DFT results

crystal & space group & system & functional & remark & result & experiment \\
\hline
MgCoPdO$_4$ & Imma, No. 74 & T/K = 300 & r2SCAN+U & - & 3rd-order/2nd-order force ratio in percent for thermal displacements with classical statistics 16; four-phonon percentage of the total scattering rate of heat-carrying phonons 3; tunnelling contribution as a percentage of thermal conductivity 1 & - \\
CsLaO$_2$ & P6$_3$/mmc, No. 194 & - & DFT-r2SCAN & - & V/N 21 A^3/atom & - \\
FeB-type titanium monosilicide & Pnma, No. 62 & - & DFT-HSE06 & - & a 6.441 angstrom; lattice parameter b 3.631 angstrom; lattice parameter c 4.971 angstrom & a = 6.55, b = 3.64, c = 4.99 Å (published cell of synthetic TiSi, on the paper's own axes) \\
ZrTaO$_4$ & P2$_1$/c, No. 14 & - & DFT-r2SCAN & - & modulus of rigidity (G) 81.7 GPa; elastic modulus 219 GPa; Poisson's coefficient ν 0.34; volumetric mass density 7.54 g/cm³; bulk modulus −V(∂P/∂V) 227 GPa; universal elastic anisotropy index 2.1 & - \\
lithium triniobate & Cmcm, No. 63 & conduction-band electrons & r2SCAN + SOC & - & thermopower S with 1e+18 carriers/cm³ at room temperature -575 uV/K; thermopower S with 1e+19 carriers/cm³ at room temperature -378 uV/K; thermopower S with 1e+20 carriers/cm³ at room temperature -189 uV/K; thermopower S with 1e+21 carriers/cm³ at room temperature -43 uV/K & - \\
ErPt$_2$ contact to 3C-SiC(110) & - & - & DFT-r2SCAN & - & interface energy E$_{int}$ 1.62 J/m2 & - \\
MnPt$_2$ & C2/m, No. 12 & - & DFT-PBEsol & - & density of states within about 0.2 eV of the Fermi energy 0.759 states/eV per atom; maximum spin magnetic moment on a single atom 3.530 Bohr magnetons & - \\
ordered Ba$_{0.25}$Sr$_{0.75}$SnO$_3$ & P4/mmm, No. 123 & - & GW (G0W0@r2SCAN) & - & computed lowest direct band-gap energy E$_{dir}$ 4.045 eV & - \\
potassium zinc cyanide & Fd$\bar{3}$m, No. 227 & - & DFT-HSE06 & - & elastic constant C$_{33}$ 25.5 GPa; elastic constant C$_{44}$ 4.1 GPa; elastic constant C$_{66}$ 4.1 GPa & - \\
ordered GeTe$_{0.5}$Se$_{0.25}$S$_{0.25}$ & Fmm2, No. 42 & - & r2SCAN+rVV10 & - & average Bader volume of Ge 19.8 Å³; average Bader volume of Te 31.6 Å³; average Bader volume of Se 28.4 Å³; average Bader volume of S 26.7 Å³ & - \\
NiInCr4Se8 & F-43m & - & r2SCAN shifted to the HSE06 gap & - & RI (long-wavelength limit) 3.41; high-frequency dielectric constant 11.6; 589 nm refractive index 3.25; direct absorption onset at α = 1 μm⁻¹ 1.04 eV; computed energy difference ΔE (absorption onset minus band gap) 0.02 eV; direct absorption onset at α = 10 μm⁻¹ 1.38 eV & - \\
coesite (SiO2) & C2/c & holes & r2SCAN + SOC & - & thermopower S with 1e+18 carriers/cm³ at room temperature 679 uV/K; thermopower S with 1e+19 carriers/cm³ at room temperature 481 uV/K; thermopower S with 1e+20 carriers/cm³ at room temperature 286 uV/K; thermopower S with 1e+21 carriers/cm³ at room temperature 122 uV/K & - \\
Pr$_2$Tl & Pmmn, No. 59 & (1 0 0) surface, outermost layer Pr$_2$Tl, subsurface Pr$_2$Tl & DFT-r2SCAN & 4f moments left out & Pr magnetic moment (topmost sites, within atomic spheres) 0.28 Bohr magnetons & - \\
NaBaHgSb & F$\bar{4}$3m, No. 216 & - & DFT-PBEsol & - & lowest Γ-point phonon frequency excluding acoustic modes (imaginary reported as negative) 51.14 cm⁻¹; birefringence (n$_e$ − n$_o$) 0.000 & - \\
C$_{12}$H$_{40}$As$_2$Mn$_3$N$_8$S$_8$ & P$\bar{1}$, No. 2 & - & r2SCAN+rVV10 & - & maximum sphere-projected spin moment 4.16 Bohr magnetons & - \\
Ag$_2$SnTeO$_6$ & R3, No. 146 & - & DFT (LDA) & doubtful: the gap is so narrow that the bands may be crossed or inverted & computed band gap E$_g$ 0.1 eV & - \\